When the (110) surface of Ag2W2O7 [Fd-3m] is calculated with r2SCAN, the surface energy is 0.81 J m⁻².

When SrCa2InO [P4/mmm] is calculated with r²SCAN+rVV10, the magnitude of the Ca quadrupole coupling constant is 3.77 MHz, the highest pure quadrupole resonance frequency of calcium is 0.804 MHz, the EFG tensor eigenvalue V$_{zz}$ for In is -7.74 ×10²¹ V/m², the η$_{Q}$(In) is 0.00, the magnitude of the In quadrupole coupling constant is 145 MHz and the highest pure quadrupole resonance frequency of indium is 24.1 MHz.

We ran HSE06 on cubic Tl$_{2}$CrCl$_{6}$ [Fm$\bar{3}$m, #225] and found that its theoretical E$_{g}$ (one spin channel) is 4.67 eV.

When Ir-193 Mossbauer data on monoclinic RhIrP$_{6}$ [C2/m, #12] is calculated with r2SCAN, the Ir Mössbauer isomer shift with respect to iridium metal is 0.52 mm/s.

We ran r²SCAN+rVV10 on monoclinic BaRhBi [C2/m, #12] and found that its intraband plasma frequency is 2.35 eV, its root-mean-square Fermi velocity is 4.02 ×10⁵ m/s, its electrical resistivity times electron MFP is 38.1 ×10⁻¹⁶ Ω m², its minimum plasma energy ħω_p is 1.97 eV, its maximum Drude plasma frequency is 2.59 eV and its best-axis ρλ is 32.4 ×10⁻¹⁶ Ω m².

We ran HSE06 + spin-orbit coupling on tetragonal Ba$_{4}$SbPO [I4mm, #107] and found that its undoped Seebeck coefficient at 600 K in the density-of-states scattering model is -394 uV/K and its undoped Seebeck coefficient at 900 K in the density-of-states scattering model is -342 uV/K.

We ran r²SCAN+rVV10 on tetragonal PbTiO$_{3}$(100) with a fcc Al(110) overlayer and found that its minimum atom–atom distance between film and substrate is 1.80 Å and its interfacial dipole shift is 1.38 eV.

We ran r²SCAN+U on rhombohedral Ba$_{4}$CaMn$_{2}$MoO$_{12}$ [R3m, #160] and found that its rms vibrational amplitude of molybdenum in the c direction at 298 K is 0.065 Å, its rms displacement of Mo perpendicular to c at 298 K is 0.075 Å, its rms vibrational amplitude of oxygen in the c direction at 298 K is 0.104 Å and its rms displacement of O perpendicular to c at 298 K is 0.108 Å.

We ran r2SCAN on tetragonal Ti$_{3}$Au$_{4}$In [P4/mmm, #123] and found that its magnetic moment at the Au site is 0.04 Bohr magnetons.

When SrPt2S4 [P21/m] is calculated with r2SCAN, the elastic stiffness constant C$_{44}$ is 15.6 GPa, the elastic stiffness constant C$_{55}$ is 26.1 GPa, the elastic stiffness constant C$_{66}$ is 24.8 GPa, the elastic stiffness constant C$_{15}$ is -9.3 GPa, the elastic stiffness constant C$_{25}$ is -15.3 GPa and the elastic stiffness constant C$_{35}$ is 0.0 GPa.

When Pd at the Cu position in stannite-type copper zinc germanium selenide (1/8 substitution) is calculated with r2SCAN, the unit cell dimension a is 5.573 Å, the unit cell dimension c is 11.32 Å, the ⟨d$_{NN}$⟩ (dopant site, 4-fold coordination) is 2.473 Å and the volume change per atom is 0.837 %.

We ran r2SCAN on BaCu2Ge2O7 [Pnma] and found that its Ge–O nearest-neighbor distance is 1.74 Å, its Cu–O nearest-neighbor distance is 1.91 Å and its Ba–O nearest-neighbor distance is 2.69 Å.

When rhombohedral Ca$_{3}$Mg$_{2}$Cu$_{7}$ [R$\bar{3}$m, #166] is calculated with r2SCAN, the mean Ca Bader volume is 14.3 Å³, the mean Mg Bader volume is 7.2 Å³ and the mean Cu Bader volume is 21.9 Å³.

When orthorhombic Ca$_{2}$Pt$_{2}$Au [Immm, #71] is calculated with r2SCAN, the intraband plasma frequency is 4.32 eV, the root-mean-square Fermi velocity is 6.68 ×10⁵ m/s, the electrical resistivity times electron MFP is 19.3 ×10⁻¹⁶ Ω m², the minimum plasma energy ħω_p is 3.59 eV, the maximum Drude plasma frequency is 5.12 eV and the best-axis ρλ is 14.9 ×10⁻¹⁶ Ω m².

When fcc Cu(100) with a monoclinic TaAs$_{2}$(100) overlayer, lattice match 3 is calculated with r²SCAN+rVV10, the ideal work of separation is 2.63 J m⁻², the minimum atom–atom distance between film and substrate is 2.29 Å and the ΔΦ (TaAs$_{2}$ relative to Cu) is 0.471 eV.

When trigonal MgBeMn$_{2}$Ga$_{4}$Mo$_{3}$O$_{16}$ [P3m1, #156] is calculated with HSE06, the formation energy from the elements is -2.08 eV atom⁻¹.

We ran r2SCAN on YMn2PN [Cmcm] and found that its bulk resistivity times mean free path along the axis where the product is largest is 70.3 ×10⁻¹⁶ Ω m².

We ran SOGGA on cubic TiCo$_{2}$Ge [Pm$\bar{3}$m, #221] (remark: doubtful: it includes the strain energy of another functional's geometry) and found that its relative energy E$_{rel}$ (reference: Fm$\bar{3}$m ordering) is 169.7 meV/atom.

When a (101) slab of tetragonal Cs$_{4}$Na$_{4}$Sb [I4/m, #87] is calculated with r2SCAN, the work function is 1.98 eV.

We ran PBEsol on orthorhombic barium peroxide (BaO$_{2}$) [Cmcm, #63] (remark: without LO-TO splitting) and found that its ω$_{max}$(Γ) is 895 cm^-1. As measured, BaO2 (I4/mmm) has a highest zone-centre phonon of 843 cm⁻¹ (powder, Raman).

We ran r²SCAN+U on monoclinic Ni$_{2}$Te$_{3}$O$_{8}$ [C2/c, #15] (T = 600 K) and found that its lattice heat conductivity is 2.0 W m⁻¹ K⁻¹, its isotopically pure lattice thermal conductivity is 2.0 W m⁻¹ K⁻¹, its lattice thermal conductivity κ$_{L}$ for 100 nm grains is 1.7 W m⁻¹ K⁻¹, its phononic thermal diffusivity is 0.74 mm²/s, its C$_{V}$ per unit volume is 2.71 MJ/(m³ K) and its heat-capacity-weighted anharmonic phonon linewidth as a percentage of frequency is 5.0.

When Cr on Zn's site in BaZn2(AsO4)2 [P21/c] (site 4e at 0.08 0.69 0.06) is calculated with r²SCAN with HSE06 band edges (remark: further charges may be stable), the (0/−) CTL above the VBM is 4.08 eV, the (−/2−) CTL above the VBM is 4.41 eV and the (−/2−) CTL below the CBM is 0.78 eV.

When a (01$\bar{1}$5) slab of rhombohedral MgAl$_{2}$SiO$_{6}$ [R3, #146] is calculated with r2SCAN, the surface energy is 1.80 J m⁻².

We ran r²SCAN+rVV10 with dielectric-dependent hybrid r²SCAN band edges on F-43m GaAs(110) on Fd-3m Si(110), fit 3 (remark: this method missed its lab check) and found that its valence band offset (GaAs relative to Si) is -0.04 eV and its conduction band offset (GaAs relative to Si) is 0.20 eV. Measurements on the interface of Si with GaAs find a valence band offset of 0.05 eV (in size, GaAs layer deposited on Si, strain state unknown) and a conduction band offset of 0.19 eV (in size, (110) face, amorphous Si on GaAs(110), photoemission).

When hexagonal BaZn$_{3}$F$_{9}$ [P6/mmm, #191] is calculated with r2SCAN, the real dielectric function ε$_{1}$(633 nm) is 1.0 and the imaginary part of the dielectric constant at a wavelength of 633 nm is 0.09.

We ran r2SCAN on Hg5S2Se3 [I-4m2] and found that its formation energy from the elements is -0.24 eV atom⁻¹.

We ran r2SCAN on tetragonal Ca$_{5}$Pt$_{2}$Sn [I4/mcm, #140] and found that its EFG tensor eigenvalue V$_{zz}$ for Sn is 1.49 ×10²¹ V/m² and its η$_{Q}$(Sn) is 0.00.

When tetragonal magnesium germanium nitride (MgGeN$_{2}$) [I$\bar{4}$2d, #122] is calculated with r2SCAN, the elastic stiffness constant C$_{11}$ is 257 GPa, the elastic stiffness constant C$_{12}$ is 104 GPa, the elastic stiffness constant C$_{13}$ is 141 GPa, the elastic stiffness constant C$_{33}$ is 193 GPa, the elastic stiffness constant C$_{44}$ is 146 GPa and the elastic stiffness constant C$_{66}$ is 110 GPa.

We ran r2SCAN on rhombohedral NaErO$_{2}$ [R$\bar{3}$m, #166] (T = 600 K) and found that its 3rd-order/2nd-order force ratio in percent for thermal displacements with classical statistics is 25, its percent of heat-carrying phonon scattering due to four-phonon processes is 16 and its coherence contribution to lattice thermal conductivity in percent is 6.

When monoclinic V$_{5}$W$_{7}$ [C2/m, #12] is calculated with r2SCAN, the mean Bader charge on vanadium atoms is 0.64 e and the mean Bader charge on tungsten atoms is -0.46 e.

When triclinic C$_{9}$H$_{19}$NO$_{7}$ [P1, #1] is calculated with HSE06, the theoretical smallest valence-to-conduction band separation at the same k-point is 6.62 eV and the theoretical band-gap energy (incl. SOC) is 6.56 eV.

We ran r2SCAN on monoclinic BaZr(AsO$_{4}$)$_{2}$ [C2/m, #12] and found that its electronic dielectric constant is 3.09, its index of refraction (n) is 1.76, its Δn is 0.015, its sub-bandgap reflectance is 0.076, its electronic polarisability is 18.9 Å³ per formula unit and its highest polar LO phonon frequency is 958 cm^-1.